formula & method & volume of the conventional unit cell [Å³] \\
\hline
LuInCu4 (F-43m, Z = 4, powder XRD) & experiment & 365.2 \\
RuO2 (P42/mnm, 6 atoms per cell, diffraction) & experiment & 62.78 \\
LiYF4 (I41/a, 24 atoms per cell, diffraction) & experiment & 286.4 \\
Mn3Al2Si3O12 (spessartine, Ia-3d, Z = 8, synthetic end member) & experiment & 1567 \\